Simulation summary

Nb$_2$MgO$_6$ (P4$_2$/mnm, No. 136) / r²SCAN / formation energy per atom -2.96 eV/atom; vs experiment: Nb2MgO6 (Pbcn): formation enthalpy = -2576 kJ/mol (powder, DSC heat of reaction of MgO with Nb2O5)
ZnCePO (R$\bar{3}$m, No. 166), for T = 300 K / r²SCAN / 50% quantile of the κ$_L$-weighted phonon frequency distribution 48 cm^-1 / 90% quantile of the κ$_L$-weighted phonon frequency distribution 113 cm^-1